First-principles data

| Formula | Space group | Case | experiment | Method | Average volume per atom [Å3/atom] |
|---|---|---|---|---|---|
| fluorite CdF2 | - | - | volume 13.03 Å³/atom (diffraction) | GGA-PBEsol | 13.0 |
| SrCa2Si3O9 | P-1 | - | - | r²SCAN | 12.8 |
| Sr2Cu2S3 | C2/m | - | - | r²SCAN | 20.5 |
| Ru2Si | Fm-3m | at 12 GPa | - | HSE06 | 13.7 |
| MnRh3As4 | Pm | - | - | r²SCAN | 15.7 |
| Mg2NH | I4_1/amd | - | - | r²SCAN | 10.7 |
| Pt0.619Nb0.381Se2 | P-3m1 | random alloy | - | r²SCAN+rVV10 | 22.5 |
| Zr3B4Se | P-6m2 | - | - | GGA-PBEsol | 12.2 |
| Ta5Se4 | I4/m | - | - | r²SCAN+D3(BJ) | 18.2 |
| Sc3GaO | Pm-3m | - | - | r²SCAN+rVV10 | 16.2 |
| BaTeS2 | Imm2 | - | - | r²SCAN+rVV10 | 30.4 |
| SmPu2O6 | P-3m1 | - | - | r²SCAN | 13.1 |